Experimental results

- TlC3N3O (C2/c, 64 atoms per cell, 293 K, diffraction): unit cell volume (experimental) 1038 Å³
- CeAs (NaCl type (B1), Fm-3m, 8 atoms per cell): unit cell volume (experimental) 222.5 Å³
- DyInAu (P-62m, Z = 3, diffraction): unit cell volume (experimental) 199.6 Å³
- Be2Nb3 (D5a, P4/mbm, Z = 2): unit cell volume (experimental) 141.1 Å³
- Sr2WO5 (Pna21, Z = 4, single crystal, single-crystal X-ray diffraction): unit cell volume (experimental) 436.9 Å³
- CsB9H14 (P-1, 48 atoms per cell, diffraction): unit cell volume (experimental) 484 Å³
- NdPtSn (P-62m, Z = 3, Guinier X-ray powder diffraction): unit cell volume (experimental) 201.9 Å³
- C3H4O2 (P212121, Z = 8, 150 K, diffraction): unit cell volume (experimental) 619.4 Å³
- SrCu2O2 (I41/amd, Z = 4, powder): unit cell volume (experimental) 293.9 Å³
- RbO2 (tetragonal CaC2 type, I4/mmm, 6 atoms per cell): unit cell volume (experimental) 126.4 Å³
- HgAl2S4 (I-4, 14 atoms per cell): unit cell volume (experimental) 309 Å³
- FeSnRh2 (I4/mmm, Z = 2): unit cell volume (experimental) 119 Å³
- InBi (P4/nmm, Z = 2, single crystal, single-crystal X-ray diffraction): unit cell volume (experimental) 119 Å³
- Na3Ca3AlAs4 (P63mc, Z = 2, diffraction): unit cell volume (experimental) 551.6 Å³
- C7H7F3NO3S (P-1, 44 atoms per cell, 173 K, diffraction): unit cell volume (experimental) 478.1 Å³
- Pb3SeO5 (Cmc21, 36 atoms per cell, 296 K, diffraction): unit cell volume (experimental) 647.7 Å³
- B (tetragonal boron-I, P42/nnm, 50 atoms per cell, single crystal, compact crystals): unit cell volume (experimental) 391.5 Å³
- CaAs4Rh6 (P-6m2, 11 atoms per cell, diffraction): unit cell volume (experimental) 168.6 Å³
- C6H7O3N2Cl (P21/c, Z = 4, 150 K, diffraction): unit cell volume (experimental) 803.2 Å³
- CsTi3Si2P6O25 (P-31c, Z = 2, diffraction): unit cell volume (experimental) 1008 Å³
- Pd3Bi2S2 (vymazalováite, cubic, I213, Z = 4): unit cell volume (experimental) 573.8 Å³
- BaThO3 (perovskite, Pm-3m, Z = 1, cubic perovskite cell): unit cell volume (experimental) 90.52 Å³
- LaMnO3 (R-3c, hexagonal axes, Z = 6, diffraction): unit cell volume (experimental) 354 Å³
- BaZn2As2 (I4/mmm, Z = 2, powder, XRD): unit cell volume (experimental) 230.5 Å³